Calculated properties

monoclinic Nb6V3O11 (C2) by r2SCAN+U → density 6.26 g/cm³, energy above competing phases 17 meV/atom
CdZn7Se8 (F-43m), Cd vacancy by HSE06 → transition level above valence band (+2/0) 0.44 eV, transition level below conduction band (+2/0) 1.78 eV, transition level above valence band (0/-1) 0.71 eV, transition level below conduction band (0/-1) 1.50 eV, transition level above valence band (-1/-2) 0.78 eV, transition level below conduction band (-1/-2) 1.44 eV
tetragonal PtSn5 (I4/mcm), 119Sn Mössbauer parameters by r2SCAN → mean isomer shift against CaSnO3 or SnO2 2.62 mm/s
CaSiP2 (I-42d), (001) surface, ending in half a plane of P over CaSi, from the bulk band edges by HSE06 → surface ionization energy 5.08 eV
orthorhombic K2AuBi (Cmcm), electron transport by r2SCAN+SOC (remark: The undoped crystal's own electrons and holes change the coefficient by 10 μV/K or more up to 10¹⁸ per cm³ at 900 K, and the second set's often at heavier doping and lower temperature too. Those values hang on the gap, and on giving electrons and holes the same relaxation time. r2SCAN usually makes a gap too narrow. HSE06 gives these bands a gap of 1.28 eV) → Seebeck coefficient at 900 K (doping 1e+18 per cm³) -573 μV/K, Seebeck coefficient at 900 K (doping 1e+19 per cm³) -407 μV/K, Seebeck coefficient at 900 K (doping 1e+20 per cm³) -230 μV/K, Seebeck coefficient at 900 K (doping 1e+21 per cm³) -116 μV/K
Al2PN (Cm) by PBE0 → calculated widest gap near the Fermi level 3.815 eV, calculated gap between filled and empty levels 3.815 eV
Pb2GeTa4O13 (P1), (100) surface by r2SCAN → surface energy 0.91 J/m2
monoclinic Rb2AcBiSe4 (P2/m) by r2SCAN+rVV10 shifted to the HSE06 gap → calculated onset above band gap 0.32 eV, onset of direct absorption at 10 per μm 2.95 eV, direct absorption at 589 nm 0.00 per μm, efficiency of an ideal solar cell 0.5 μm thick by direct absorption 8.9 %
orthorhombic BaF2 (Pnma) by r2SCAN → volume 17.9 Å³/atom [measured: BaF2 (Fm-3m): volume 19.86 Å³/atom (diffraction)]
hexagonal Ti2RhPdAl2 (P-6m2) by r2SCAN → hydrostatic bulk modulus 144 GPa
ilmenite-type ZnTiO3 (R-3) by r2SCAN → calculated band gap 3.48 eV [measured: band gap 3.1 eV]
tetragonal PrFeGe3 (I4mm) by r2SCAN → shear modulus 50.5 GPa, Young's modulus 127 GPa, Poisson ratio 0.26, density 7.29 g/cm³, hydrostatic bulk modulus 86.9 GPa, universal anisotropy index 0.13
C6H6Cl5NZr (P21/c) by r2SCAN+rVV10 → quadrupole coupling size (Zr) 16.5 MHz, highest NQR line (Zr) 4.49 MHz
tetragonal PtAgCu2(100) surface (I4/mmm), 6.0 Å film by PBEsol (remark: doubtful) → density of states within about 0.2 eV of the Fermi level 0.305 states/eV per atom
hexagonal YFeCo3B (P6/mmm) by r2SCAN → magnetisation 0.00 T, size of the spin polarisation at Fermi level 0.00 %, lead of parallel spins over the best other order -8 meV per magnetic atom [measured: saturation moment per atom 0.717 μB]
tetragonal BaTi2Nb2O6 (P4/mmm) by r2SCAN+U → field gradient Vzz (Ba) -2.02 ×10²¹ V/m², field gradient's asymmetry (Ba) 0.00, quadrupole coupling size (Ba) 11.5 MHz, highest NQR line (Ba) 5.77 MHz, field gradient Vzz (Ti) -4.89 ×10²¹ V/m², field gradient's asymmetry (Ti) 0.00
tetragonal BeAl2Se4 (I-4) by PBEsol (remark: doubtful) → hole mass (harmonic mean over directions) 0.413 m_e
tetragonal TiPd3Al2 (P4/mmm) by r2SCAN → states at the Fermi level per eV per atom of its element (Ti 3d) 1.34, states at the Fermi level per eV per atom of its element (Pd 4d) 0.28, states at the Fermi level per eV per atom of its element (Al 3p) 0.30
monoclinic C9H6O4Zn (P21/c) by r2SCAN+rVV10 → field gradient Vzz (Zn) -4.11 ×10²¹ V/m², field gradient's asymmetry (Zn) 0.28, quadrupole coupling size (Zn) 12.1 MHz, highest NQR line (Zn) 3.58 MHz
rhombohedral In2HfI6 (R-3) by r2SCAN+rVV10 → distance to the next valence band 0.35 eV
tetragonal ZrFe2B2 (I4/mmm) by r2SCAN → bulk modulus 222 GPa
tetragonal Ni9GeSb2 (P4/mmm), Pt_Ni defect (site 4 of 4), 5.56% Pt by r2SCAN → density of states within about 0.4 eV of the Fermi level 0.677 states/eV per atom
orthorhombic niobium dioxyfluoride (Ima2) by r2SCAN → highest polar longitudinal frequency 1035 cm-1
monoclinic C7H5Cl2NS (P21/c) by r2SCAN+rVV10 → quadrupole coupling size (S) 31.3 MHz, highest NQR line (S) 16.9 MHz
monoclinic Gd2ZnTiO6 (P21/c) by r2SCAN → rms displacement along one axis at 0 K (Gd) 0.032 Å, rms displacement along one axis at 0 K (Zn) 0.041 Å, rms displacement along one axis at 0 K (Ti) 0.038 Å, rms displacement along one axis at 0 K (O) 0.056 Å
tetragonal PbBiO2At (I4mm) by r2SCAN shifted to the HSE06 gap+SOC → calculated onset above band gap 0.10 eV, onset of direct absorption at 10 per μm 2.08 eV, direct absorption at 589 nm 11 per μm, efficiency of an ideal solar cell 0.5 μm thick by direct absorption 29.3 %
monoclinic Tl3Mn2VSe6 (C2/m) by r2SCAN → states at Fermi level with spin-orbit coupling 0.38 per eV per atom
triclinic Sc17OsMo3O36 (P1) by r2SCANh (remark: the magnetic order is undecided) → magnetic moment 0.02 μB/atom
triclinic TeSe (P1), -1% uniaxial strain along [100] by HSE06+D3 → longest distance from Se to its first shell of neighbours 2.591 Å
geikielite (MgTiO3) (R-3) by r2SCAN, averaged at 300 K, over all directions → mean hole mass 4.16 mₑ
monoclinic C6H4N2O4 (P21/c) by rVV10 → lattice constant a 5.462 Å, lattice constant b 5.426 Å, lattice constant c 11.85 Å, density 1.747 g/cm³, mean distance to the nearest neighbour 1.185 Å, β of the conventional cell 114.5 ° [measured: a = 5.684 Å (single crystal, single-crystal diffraction, on the paper's own axes)]
monoclinic CdC6O4Cl2·3H2O (C2/c) by r2SCAN+rVV10 → energy above hull 218 meV/atom, cohesive energy 4.62 eV/atom, density 2.59 g/cm³